First-principles data

KRhF6 (R-3, rhombohedral)
functional: r2SCAN meta-GGA
mean on site force constant (K): 25 N/m
mean on site force constant (Rh): 895 N/m
mean on site force constant (F): 145 N/m

Mg2AgZn6 (C2/m, monoclinic)
functional: r2SCAN meta-GGA
absorption of a small sphere in water (400 to 700 nm): 8.0 μm²/μm³
absorption of a small sphere in water (700 to 1350 nm): 2.9 μm²/μm³

PbCl2-type thorium(IV) sulfide
functional: optB88-vdW
volume: 22.6 Å³/atom
lab value: volume = 22.29 Å³/atom (diffraction)

CsCrP2O2Se4S (C2, monoclinic)
functional: HSE06 hybrid DFT
calculated band gap: 0.92 eV

La3ZnAlS7 (P6_3, hexagonal), 300 K
functional: r2SCAN meta-GGA
lattice thermal conductivity (a): 1.5 W/(m K)
lattice thermal conductivity (b): 1.5 W/(m K)
lattice thermal conductivity (c): 2.3 W/(m K)

Sc3AsTe2 (C2/m, monoclinic)
functional: r2SCAN meta-GGA
reflectance (450 nm): 30 %
reflectance (550 nm): 28 %
reflectance (633 nm): 26 %
reflectance (650 nm): 26 %

La2NiPuO8 (P-1, triclinic)
functional: r2SCAN+U
energy above hull: 130 meV/atom
density: 6.92 g/cm³
formation energy with spin-orbit coupling: -2.731 eV/atom

Sr3Bi2O (Cmcm, orthorhombic)
functional: r2SCAN+rVV10
elastic constant (C11): 65.2 GPa
elastic constant (C12): 26.4 GPa
elastic constant (C13): 18.9 GPa
elastic constant (C22): 88.1 GPa
elastic constant (C23): 18.8 GPa
elastic constant (C33): 71.0 GPa

cobalt metastannate (CoSnO3) (R3c, rhombohedral)
functional: r2SCAN+U
calculated least direct gap: 1.65 eV
calculated band gap with spin-orbit coupling: 1.54 eV

RbTlTiO3 (Cmcm)
functional: r2SCAN+rVV10
shear modulus: 15 GPa
Young's modulus: 41 GPa

orthorhombic BiBO, 300 K
functional: r2SCAN meta-GGA
median free path (heat carriers): 11 nm
median speed (heat carriers): 2.3 km/s
median lifetime (heat carriers): 7.3 ps

Sr2ZrSnO6 (Pm, monoclinic)
functional: DFT (PBEsol)
elastic Debye temperature: 318.7 K

Y8Sn5P (I-4, tetragonal)
functional: r2SCAN meta-GGA
field gradient Vzz (P): 4.15 ×10²¹ V/m²
field gradient's asymmetry (P): 0.00

Ba2Au6InGe (C2/m)
functional: r2SCAN meta-GGA
volume: 25.9 Å³/atom

Ba2MnPtO6 (P-3m1, trigonal)
functional: r2SCAN+U
remark: has imaginary modes; without LO-TO splitting
highest zone-center phonon: 636 cm-1

Nb12NiIn3 (Pmmm)
functional: r2SCAN meta-GGA
electrons per atom (filled shells, Nb 4d): 4.3
band centre from the Fermi level (filled shells, Nb 4d): -1.89 eV
electrons per atom (filled shells, Ni 3d): 8.7
band centre from the Fermi level (filled shells, Ni 3d): -2.25 eV
electrons per atom (filled shells, In 5s): 1.0
band centre from the Fermi level (filled shells, In 5s): -6.58 eV

ordered In1.5Ga0.5O3 (Cmc2_1, orthorhombic), p-type conduction
functional: r2SCAN with spin–orbit coupling
remark: The undoped crystal's own electrons and holes change the coefficient by 10 μV/K or more up to 10¹⁸ per cm³ at 900 K, and the second set's often at heavier doping and lower temperature too. Those values hang on the gap, and on giving electrons and holes the same relaxation time. r2SCAN usually makes a gap too narrow. HSE06 gives these bands a gap of 2.24 eV
highest power factor over relaxation time (300 K): 15 ×10¹⁰ W/(m K² s)
highest power factor over relaxation time (600 K): 23 ×10¹⁰ W/(m K² s)
highest power factor over relaxation time (900 K): 32 ×10¹⁰ W/(m K² s)

RuPd3GeSi3 (R3, rhombohedral)
functional: DFT (PBEsol)
density of states within about 0.2 eV of the Fermi level: 0.434 states/eV per atom

ZrPd3Ge2 (Pmc2_1, orthorhombic)
functional: r2SCAN meta-GGA
states at the Fermi level per eV per atom of its element (Zr 4d): 1.21
states at the Fermi level per eV per atom of its element (Pd 4d): 0.36
states at the Fermi level per eV per atom of its element (Ge 4s): 0.035
states at the Fermi level per eV per atom of its element (Ge 4p): 0.41

Y3O4Br (Cmcm, orthorhombic), Br(i)
functional: r2SCAN with HSE06 band edges
unpaired electrons (charge +1): 0.00
unpaired electrons (charge 0): 1
unpaired electrons (charge -1): 0.00

Cr7Si (Pm-3)
functional: MACE-MPA-0 (machine-learned potential)
bulk modulus: 243 GPa

Na2SrThF8 (I-4m2, tetragonal)
functional: r2SCAN meta-GGA
electron effective mass: 2.20 m_e

C15H17NO2S (P2_1, monoclinic)
functional: r2SCAN+rVV10
mean Bader charge (C): -0.02 e
mean Bader charge (H): 0.08 e
mean Bader charge (O): -1.40 e
mean Bader charge (N): -1.42 e
mean Bader charge (S): 3.19 e

CsCl-type rhodium aluminide, (001) biaxial strain, ε = +0.75%
functional: mBEEF
volume: 13.1 Å³/atom